Simulation summary

We ran r2SCAN+rVV10 on Al3SbP2 (space group No. 36) and found that its E_form of the lowest-energy stoichiometric antisite pair is 3.47 eV. When sulfur diffusing interstitially in Ge (germanium) (neutral) is calculated with DFT (r2SCAN), the 3D migration barrier is 1.43 eV. When scandium hafnium nitride (ScHf3N4) (space group No. 221) is calculated with DFT (r2SCAN), the density ρ is 11.49 g/cm³, the signed distance to the hull of all other phases (positive above) is 7 meV/atom, the cohesion energy is 7.29 eV/atom and the DOS(EF) is 0.26 per eV per atom. When a substitutional barium impurity at the cesium site in cesium potassium zirconium sulfide (CsKZrS3) (space group No. 15) is calculated with r2SCAN+rVV10 with HSE06 band edges (remark: further charges may be stable), the zero-phonon line (ZPL) for hole capture at q = 0 is 2.25 eV, the relaxation energy E_rel (hole capture, initial charge 0) is 0.54 eV, the mean energy of the phonons coupled to hole capture by a centre of charge 0 is 31 meV, the Huang–Rhys factor S (lower bound, hole capture, q = 0) is 17.3, the classical energy barrier for hole capture by multiphonon emission at charge 0 is 1.35 eV and the emission maximum assuming radiative hole capture by a center of charge 0 is 1.71 eV. When In2Nb6VCl18 (space group R-3) is calculated with r2SCAN+U, the elastic constant C15 is -5.1 GPa. When Mo2RhNi (space group Pmmm) is calculated with DFT (r2SCAN), the vt (polycrystal) is 3.410 km/s and the θD from the mean sound velocity is 473.0 K. We ran DFT (r2SCAN) on intermetallic Sr4Pt3Zn (space group No. 25) and found that its bulk resistivity times mean free path along the axis where the product is largest is 78.8 ×10⁻¹⁶ Ω m². When intermetallic Zr3FeIr2 (space group No. 65) is calculated with DFT (r2SCAN), the first-neighbor distance r(Zr–Fe) is 2.80 Å and the first-neighbor distance r(Zr–Ir) is 2.82 Å. When intermetallic PrHg (space group No. 221) is calculated with DFT (r2SCAN) (remark: 4f levels left out), the D(EF) with spin-orbit interaction is 1.00 per eV per atom. When Gd2Cl3 (gadolinium sesquichloride) (space group No. 12) is calculated with r2SCAN+rVV10, the average on-site force constant of Gd is 120 N/m and the average on-site force constant of Cl is 72 N/m. We ran DFT (r2SCAN) on BaRhN (space group P42/mmc) and found that its bulk resistivity times mean free path along the axis where the product is largest is 402 ×10⁻¹⁶ Ω m². When Cs6Au4BrCl (space group No. 139) is calculated with BEEF-vdW, the V/N is 44 Å3/atom. We ran an estimate of Ce³⁺'s light (PBEsol ΔSCF and a learned potential's force constants, scaled to measurement) on calcium lutetium yttrium oxide (CaLuYO4) (space group No. 62) and found that its estimated Ce³⁺ 5d–4f photoluminescence (PL) energy is 2.63 eV. When magnesium molybdenum nitride (MgMoN2) (space group No. 194) is calculated with WC, the calculated band gap is 0.8 eV. We ran r2SCAN+rVV10 on Cs2CdZnSb2 (space group Ibam) and found that its Cd 4d partial density of states at the Fermi level per eV per Cd atom is 0.007, its Zn 3d partial density of states at the Fermi level per eV per Zn atom is 0.007, its Sb 5s partial density of states at the Fermi level per eV per Sb atom is 0.001 and its Sb 5p partial density of states at the Fermi level per eV per Sb atom is 0.27. When lanthanum zinc tin oxide (La2ZnSnO6) (space group No. 148) is calculated with DFT (r2SCAN), the calculated smallest same-k valence-to-conduction gap with SOC is 3.74 eV. When Rb2NiBr5 (space group I4mm) is calculated with r2SCAN+U+rVV10, the m*_DOS (electrons) is 2.2 mₑ, the electron effective density of states (Nc) at room temperature is 8.4e+19 cm^-3, the energy of the next same-spin conduction band above the lowest conduction band is 4.60 eV, the energy separation to the opposite-spin conduction band minimum is 1.47 eV, the hole mass is 1.1 mₑ and the density of states effective mass of holes is 4.3 mₑ. When a substitutional vanadium impurity at the gallium site in gallium aluminum phosphide (GaAl3P4) (space group No. 215) (at the chemical potential limit most favorable to the defect) is calculated with r2SCAN with HSE06 band edges, the formation energy ΔEf with the Fermi level at the center of the bandgap is 1.58 eV. When the (111) surface of LiTlBr4 (space group P21/c) is calculated with r2SCAN+rVV10, the γ_surf is 0.2 J m-2. When hole carriers in Lu2Si2O7 (lutetium disilicate) (space group No. 14) is calculated with r2SCAN + spin-orbit coupling, the 600 K Seebeck coefficient when doped to 1e+18 carriers per cubic centimeter is 800 uV/K, the 600 K Seebeck coefficient when doped to 1e+19 carriers per cubic centimeter is 601 uV/K, the 600 K Seebeck coefficient when doped to 1e+20 carriers per cubic centimeter is 404 uV/K and the 600 K Seebeck coefficient when doped to 1e+21 carriers per cubic centimeter is 213 uV/K. When a two-dimensional crystal of LuOBr (lutetium oxide bromide) (parallel bilayer, Br-on-Lu stacking) is calculated with r2SCAN+D4, the calculated smallest valence-to-conduction band gap at the same k-point is 4.476 eV. When iridium chromium germanide (Ir2CrGe) (space group No. 139) is calculated with DFT (r2SCAN), the imaginary part of the interband dielectric function at 3 eV is 29 and the imaginary part of the interband dielectric function at 5 eV is 10. When Mn5GeSi2 (space group No. 38) is calculated with DFT (r2SCAN), the bulk resistivity times mean free path along the axis where the product is largest is 29.3 ×10⁻¹⁶ Ω m² and the degree of transport spin polarisation is 67 %. We ran r2SCAN+rVV10 on CaAt2 (calcium astatide) (space group No. 164) and found that its electron effective mass m* is 0.70 mₑ. When intermetallic ScVAl (space group No. 74) is calculated with DFT (r2SCAN), the max. atomic-sphere spin moment ms is 2.02 μB and the relative energy of the lowest-lying non-altermagnetic spin structure (lowest altermagnet taken as zero) is -155 meV per magnetic atom. We ran r2SCAN+rVV10 on Pm-3m TbHg(110) on F-43m CdTe(110) and found that its shortest nearest-neighbour distance across the interface is 2.76 Å and its dipole-induced potential shift at the interface is -0.55 eV. When the O 1s photoelectron line of hafnium zirconium oxide (HfZr3O8) (space group No. 121) (reference: IrO2, in space group 136) is calculated with DFT (r2SCAN), the binding energy relative to the valence band maximum is 527.64 eV, the ΔBE is -2.36 eV, the initial-state core-level shift is -3.86 eV and the relaxation contribution to the binding energy shift is 1.49 eV. When CaAuCd3 (space group I4mm) is calculated with WC, the N(E) within ~0.2 eV of EF is 0.486 states/eV per atom. When Ti4CuGaN2 (space group P-6m2) is calculated with DFT (PBEsol), the V/N is 12 Å3/atom. When Ta5Fe6Al (space group Immm) is calculated with DFT (r2SCAN), the bulk resistivity times mean free path along the axis where the product is largest is 22.2 ×10⁻¹⁶ Ω m². When intermetallic Nb3Pt4Ga2 (space group No. 12) is calculated with DFT (r2SCAN) (remark: metallic, and in good metals electrons carry most of the heat), the bulk modulus divided by modulus of rigidity is 2.68, the longitudinal sound velocity is 4.90 km/s, the sound velocity vT (shear mode) is 2.45 km/s, the Debye velocity is 2.75 km/s, the Debye temperature θD is 327 K and the minimum lattice thermal conductivity κ_min is 0.87 W m⁻¹ K⁻¹. We ran DFT (r2SCAN) on CuInGa (space group P4/nmm) and found that its reflectance at a wavelength of 450 nm is 83 %, its reflectance at a wavelength of 550 nm is 79 %, its reflectance at a wavelength of 633 nm is 67 % and its reflectance at a wavelength of 650 nm is 64 %.